When orthorhombic CaAl2Se4 (Fddd, #70) is calculated with an estimate of Ce³⁺'s light (r²SCAN+U ΔSCF and a learned potential's force constants), the estimated ΔE_Stokes(Ce³⁺) is 0.07 eV and the estimated FWHM of each of the two Ce³⁺ emission bands at 300 K is 102 meV.
We ran an estimate of Ce³⁺'s light (PBEsol ΔSCF and a learned potential's force constants) on cubic CaMg7O8 (Fm-3m, #225) and found that its estimated ΔE_Stokes(Ce³⁺) is 0.10 eV and its estimated FWHM of each of the two Ce³⁺ emission bands at 300 K is 138 meV.
When LaY(BO3)2 (Pmc21) is calculated with an estimate of Ce³⁺'s light (PBEsol ΔSCF and a learned potential's force constants), the estimated ΔE_Stokes(Ce³⁺) is 0.48 eV and the estimated FWHM of each of the two Ce³⁺ emission bands at 300 K is 281 meV.
When orthorhombic NaLuCl4 (Pbcn, #60) is calculated with an estimate of Ce³⁺'s light (PBEsol ΔSCF and a learned potential's force constants), the estimated ΔE_Stokes(Ce³⁺) is 0.15 eV and the estimated FWHM of each of the two Ce³⁺ emission bands at 300 K is 151 meV.